Calculated properties

PBEsol, quasi-harmonic to first order, at constant pressure gives B2LaLiO5 (space group C222_1) a molar heat capacity C_p at 300 K using the PBEsol functional of 144.9 J/(mol K). PET-OMAD, anharmonic (SCPH), at 300 K (on a structure that the potential relaxed and DFT didn't) predicts that lead(II) bromide (PbBr2) (space group I4_1/amd) (temperature: 300) has a V(300 K) from SCPH with an ML potential of 40.16 Å³ per atom and a MLP-based SCPH phonon entropy S_ph at 300 K of 170.1 J/(mol K). Experiment gives PbBr2 (Pnma) a volume of 30.34 Å³/atom (diffraction) and a standard entropy of 161.1 J/(mol K) (298 K). GGA-PBEsol gives hcp ruthenium metal (Ru) (space group P6_3/mmc) (under an applied pressure of 1.5 GPa) a lowest Γ-point phonon frequency excluding acoustic modes (imaginary reported as negative) of 197.6 cm^-1, an orientation-averaged linear thermal expansion coefficient α_L(300 K) of 5.633 ppm/°C, an in-plane (⊥ c) coefficient of linear thermal expansion at 300 K of 5.061 ppm/°C, a linear thermal expansion coefficient parallel to the c axis at 300 K of 6.777 ppm/°C, an overall Grueneisen parameter (T = 300 K) of 2.045 and a C_p at 300 K of 23.73 J/(mol K). When Ru (P63/mmc) at ambient pressure is measured, the linear thermal expansion coefficient is 6.4 10⁻⁶/K (298 K) and the heat capacity is 24.1 J/(mol K) (298.15 K, evaluated compilation). When Ru (hcp, P63/mmc) at ambient pressure is measured, the linear thermal expansion coefficient is 6.7 10⁻⁶/K (in the basal plane, 300 K). When Ru (hexagonal, P63/mmc) at ambient pressure is measured, the linear thermal expansion coefficient is 8.8 10⁻⁶/K (along c, 323 K). PET-OMAD-S (machine-learned potential) predicts that zinc-blende gallium(III) arsenide (GaAs) (under an applied pressure of 8 GPa) has an orientation-averaged linear thermal expansion coefficient α_L(300 K) of 1.943 ppm/°C, an overall Grueneisen parameter (T = 300 K) of 0.321, a C_p at 300 K of 45.78 J/(mol K) and a standard entropy at 298.15 K of 65.12 J/(mol K). When GaAs (F-43m) at ambient pressure is measured, the linear thermal expansion coefficient is 6.03 10⁻⁶/K (300 K), the Grüneisen parameter is 0.75 (high-temperature value, thermal expansion) and the standard entropy is 15.34 cal/(mol K) (single crystal, 298 K). When GaAs (zincblende, F-43m) at ambient pressure is measured, the heat capacity is 50.6 J/(mol K) (300 K). PET-OMAD-S (machine-learned potential) gives akimotoite (magnesium metasilicate) (MgSiO3) (space group R-3) (under an applied pressure of 9 GPa) a lowest Γ-point phonon frequency excluding acoustic modes (imaginary reported as negative) of 299.4 cm^-1, an orientation-averaged linear thermal expansion coefficient α_L(300 K) of 5.244 ppm/°C, an in-plane (⊥ c) coefficient of linear thermal expansion at 300 K of 5.298 ppm/°C, a linear thermal expansion coefficient parallel to the c axis at 300 K of 5.136 ppm/°C, an overall Grueneisen parameter (T = 300 K) of 1.227 and a C_p at 300 K of 77.65 J/(mol K). In experiments on MgSiO3 (Pbca) at ambient pressure, the Grüneisen parameter is 1.05 (single crystal, 295 K). In experiments on MgSiO3 (R-3) at ambient pressure, the linear thermal expansion coefficient is 8.13 10⁻⁶/K (298 to 876 K, X-ray cell volumes). In experiments on MgSiO3 (ilmenite, R-3) at ambient pressure, the linear thermal expansion coefficient is 10 10⁻⁶/K (along c, 298 to 876 K) and the heat capacity is 78 J/(mol K) (300 K). r2SCAN, harmonic, at constant volume gives ScAuSi (space group P-6m2) (element: Au) a molar heat capacity at constant volume at 298 K (harmonic, r²SCAN) of 68.7 J/(mol K). r2SCAN+U, harmonic predicts that Li4WO5 (lithium tungsten oxide) (space group P-1) has an upper limit over lower limit of the lowest-frequency gap in the r2SCAN+U phonon spectrum (set to 1 without a gap) of 1, a zero-point energy (r2SCAN+U) of 72.6 meV per atom and a phonon entropy at 298 K calculated with r²SCAN+U of 164 J/(mol K). self-consistent phonons (a learned potential corrected by r2SCAN, on DFT's structure as the potential relaxed it when warm) predicts that Na5Mg7Ag2Sb7 (sodium magnesium silver antimonide) (space group Pm) (temperature: 300) has a vibrational free energy F_vib at T = 300 K (SCPH, r²SCAN-corrected ML potential) of -40.8 meV per atom, a S_vib (300 K, SCPH, r2SCAN-corrected MLIP) of 823 J/(mol K), a lowest temperature of dynamical stability from SCPH with an r2SCAN-corrected MLIP of 0.0 K and an anharmonicity measure σ^A at 300 K without zero-point motion (SCPH, r2SCAN-corrected potential) of 0.29. PBEsol with the coupling to phonons gives gamma-MoC (space group P-6m2) a Sommerfeld coefficient of 1.13 mJ/(mol K²). Measurements on MoC (phase not stated) find a Sommerfeld coefficient of 4.4 mJ/(mol K²) (nearly stoichiometric, composition closest to 1:1). GGA-PBEsol gives LiPt2 intermetallic (space group Fd-3m) an orientation-averaged linear thermal expansion coefficient α_L(300 K) of 8.705 ppm/°C, a C_p at 300 K of 72.81 J/(mol K) and a standard entropy at 298.15 K of 110.91 J/(mol K). PBEsol, harmonic, at constant volume predicts that BaSmNi2O5 (barium samarium nickel oxide) (space group P4/mmm) has a harmonic lattice specific heat at 298 K computed with the PBEsol functional of 188.1 J/(mol K). r2SCAN+rVV10, harmonic gives Cl3LuO3Sc2 (space group Pmmn) a band-edge frequency ratio f_upper/f_lower of the first phononic bandgap calculated with r2SCAN (1 if no gap exists) of 1, a zero-point energy (r2SCAN) of 52.8 meV per atom and a S_vib(298 K, r2SCAN) of 223.2 J/(mol K).